First-principles data

When B$_2$Ir$_2$La$_3$N$_3$ (space group I4/mmm) is calculated with PBEsol+SOC, the dimensionless electron–phonon coupling (EPC) strength λ is 0.36, the relative contribution of the three lowest phonon branches to λ is 14 %, the critical temperature for superconductivity is 0.18 K, the anisotropic superconducting transition temperature is 0.26 K, the McMillan T$_c$ is 0.22 K and the Allen–Dynes T$_c$ is 0.23 K.
When Cr$_2$Nb$_3$O$_{12}$Sc (space group P2/c) is calculated with r2SCAN, the theoretical band-gap energy (incl. SOC) is 1.95 eV.
We ran r2SCAN on CNGS (Ca$_3$Ga$_3$NbO$_{14}$Si$_2$) and found that its linear pressure coefficient of E$_g$ is 19.2 meV/GPa, its theoretical band gap volume deformation potential is -2.11 eV, its theoretical V(∂E$_g$^dir/∂V) is -1.20 eV and its bulk modulus (K) is 110 GPa.
We ran r2SCAN on Al$_3$C$_3$Ti (space group P6$_3$/mmc) and found that its ε$_1$ at 633 nm is 6.2 and its imaginary part of the dielectric function at 633 nm is 6.5.
We ran HSE06+BSE on GeN$_2$OSi (space group Cm) (+1.5% biaxial strain in the (001) plane, other dimensions held) and found that its binding energy E$_{bind}$ of the lowest momentum-direct exciton is 0.494 eV, its lowest dipole-allowed exciton energy is 4.689 eV and its RI at 589 nm (incl. excitons) is 1.998.
We ran HSE06 on AsB$_5$N$_2$P$_2$ (space group I$\bar{4}$m2) (-2% uniaxial strain along [001]) and found that its lattice parameter a is 3.003 angstrom, its c-axis length is 20.84 angstrom, its ρ is 3.871 g/cm^3, its nearest-neighbor distance averaged over all atoms is 1.788 angstrom, its shortest As–neighbor distance in the first coordination shell is 1.964 angstrom and its longest center-to-vertex distance in the As coordination polyhedron is 1.964 angstrom.
When Hg2Ge2P3Sb (space group C2, No. 5) is calculated with PET-MAD-S 1.6 (machine-learned potential), the lowest optical-branch frequency at the BZ center (negative for an imaginary mode) is 36.45 cm⁻¹.
When Al$_2$Hf$_9$In (space group P4/mmm) is calculated with r2SCAN, the imaginary dielectric function ε$_2$ (interband only) at 3 eV is 15 and the imaginary dielectric function ε$_2$ (interband only) at 5 eV is 7.0.
We ran r2SCAN on In$_8$Pb$_2$Sn (space group C2/m) and found that its mean atomic volume is 27.4 A^3/atom.
When GeSi (space group P-6m2) is calculated with r2SCAN, the vibrational free energy at 50 K is 49 meV per atom, the vibrational free energy at 100 K is 47 meV per atom, the vibrational free energy at 200 K is 34 meV per atom, the vibrational free energy at 298 K is 13 meV per atom, the vibrational free energy at 600 K is -92 meV per atom and the vibrational free energy at 1000 K is -289 meV per atom.
When γ-Si3N4 (space group Fd-3m) is calculated with HSE06, the theoretical band-gap energy is 4.76 eV. Experiment gives Si3N4 (Fd-3m) a band gap of 4.85 eV (powder, soft X-ray emission and absorption).
When Y4SnPS2 (space group P2/m) is calculated with r2SCAN, the bulk elastic modulus is 78 GPa.
We ran mBEEF on MoS$_2$Te$_2$Ti (space group P3m1) (remark: doubtful: it includes the strain energy of another functional's geometry) and found that its formation energy per atom is -0.73 eV per atom.
When Li$_3$VO$_4$·6H$_2$O (space group R3) is calculated with r2SCAN, the ω$_{max}$ is 3289 cm⁻¹, the ω$_{LO}$,max at Γ is 3259 cm⁻¹, the arithmetic mean of the phonon frequencies is 988 cm⁻¹, the Θ$_D$ from the first moment of the phonon DOS is 1896 K, the width of the widest forbidden frequency range between phonon bands is 1273 cm⁻¹ and the zero-point vibrational energy is 183.8 meV per atom.
We ran r2SCAN on Ag$_2$F$_5$In (space group Pnma) and found that its ⟨q$_{Bader}$⟩(Ag) is 0.80 e, its ⟨q$_{Bader}$⟩(In) is 2.19 e and its ⟨q$_{Bader}$⟩(F) is -0.76 e.
We ran r2SCAN on murchisite (Cr$_5$S$_6$) (space group P$\bar{3}$1c) and found that its magnetisation μ$_{0M}$ is 0.22 T and its spin polarisation at the Fermi level is -13 %. As measured, it has a saturation moment per atom of 0.05 μB (ordered NiAs type, maximum value, in ferrimagnetic state above 158 K).
When A15 AlMo$_3$ is calculated with r2SCAN, the formation energy per atom is -0.26 eV per atom.
When CoGe$_2$LaNi (space group I$\bar{4}$m2) is calculated with r2SCAN, the absorption cross section per unit volume of a small sphere in water from 400 to 700 nm is 17 μm²/μm³ and the absorption cross section per unit volume of a small sphere in water from 700 to 1350 nm is 8.4 μm²/μm³.
When Al$_4$Ir$_2$LaRu (space group R$\bar{3}$m) is calculated with r2SCAN, the density of electronic states at ε$_F$ is 0.41 per eV per atom.
We ran HSE06 on a Ga$_\text{i}$ center in ordered In$_{0.25}$Ga$_{0.75}$N (space group P3m1) and found that its (+1/+3) level relative to the valence band maximum is 1.68 eV and its (+1/+3) level's depth below the conduction band minimum is 0.18 eV.
We ran HSE06+SOC on an InGaAs (In content 25%)/In$_{0.375}$Al$_{0.4375}$Ga$_{0.1875}$As$_{0.75}$P$_{0.25}$ heterostructure, (001) orientation, at the in-plane lattice constant of In$_{0.25}$Al$_{0.75}$As and found that its conduction band discontinuity ΔE$_c$ (positive if higher in In$_{0.375}$Al$_{0.4375}$Ga$_{0.1875}$As$_{0.75}$P$_{0.25}$) is 0.469 eV, its valence band discontinuity ΔE$_v$ (positive if higher in In$_{0.25}$Ga$_{0.75}$As) is 0.340 eV, its theoretical E$_g$(In$_{0.25}$Ga$_{0.75}$As) is 0.860 eV and its theoretical E$_g$(In$_{0.375}$Al$_{0.4375}$Ga$_{0.1875}$As$_{0.75}$P$_{0.25}$) is 1.67 eV.
When AsCu$_2$O$_4$ (space group I4$_1$/amd) is calculated with r2SCAN+U, the ε$_1$ at 633 nm is 4.1 and the imaginary part of the dielectric function at 633 nm is 0.15.
We ran WC on MgNi$_2$ (space group Fd$\bar{3}$m) and found that its D(E) averaged from about 0.2 eV below to about 0.2 eV above E$_F$ is 0.958 states/eV per atom.
We ran r2SCAN on In$_4$LaPd (space group Cmcm) and found that its resistivity at room temperature with current parallel to a is 19 μΩ·cm, its ρ$_b$(300 K) is 36 μΩ·cm and its c-axis resistivity at room temperature is 26 μΩ·cm.
When chalcopyrite GaAs$_{0.5}$P$_{0.5}$ is calculated with r2SCAN, the highest electromechanical coupling k² in the thickness-shear mode is 0.5 %, the maximum effective transverse piezoelectric coefficient e$_{31}$,f is 0.19 C/m² and the maximum piezoelectric energy-harvesting figure of merit (FOM) is 0.3 GPa.
We ran r2SCAN on H$_6$OsTh (space group R$\bar{3}$m) (at 4 GPa) and found that its dilatation ΔV/V is -3.451 %.
When S$_3$Tb$_2$ (space group Pnma) (at 300 K) is calculated with r2SCAN, the 100 × F$_{cubic}$/F$_{harmonic}$ at classical thermal displacements is 15, the percentage share of four-phonon interactions in the scattering of heat-conducting phonons is 5 and the percentage contribution of tunneling to thermal conductivity is 6.
When ordered AgGaTe$_{1.5}$S$_{0.5}$ (space group C2) is calculated with r2SCAN+rVV10, the bulk elastic modulus is 50 GPa.
We ran HSE06 on Ru2Ge3 (space group P-4c2) (+3% biaxial strain in the (001) plane, other dimensions held) and found that its theoretical E$_g$ (direct) is 0.667 eV, its strain energy is 36.67 meV per atom and its mean in-plane stress σ$_∥$ (positive = tensile) is 12.15 GPa. Measurements on unstrained Ru2Ge3 (tetragonal high-temperature phase, P-4c2) find a band gap of 0.34 eV (high-temperature phase, gap derived from resistivity, resistivity vs temperature).
We ran r2SCAN on Ir$_4$O$_{24}$Sr$_{11}$ (space group I4$_1$/a) and found that its absolute local spin moment on O including SOC is 0.13 Bohr magnetons and its total spin moment (SOC included) is 3.97 μB per formula unit.
We ran r2SCAN+rVV10 on AgC$_2$O$_2$ (space group P2$_1$/c) and found that its ⟨V$_{Bader}$⟩(Ag) is 19.1 Å3, its ⟨V$_{Bader}$⟩(C) is 6.7 Å3 and its ⟨V$_{Bader}$⟩(O) is 13.3 Å3.
When CoTe$_2$Ti$_6$ (space group P$\bar{6}$2m) is calculated with r2SCAN, the ⟨q$_{Bader}$⟩(Ti) is 0.98 e, the ⟨q$_{Bader}$⟩(Co) is -2.35 e and the ⟨q$_{Bader}$⟩(Te) is -1.76 e.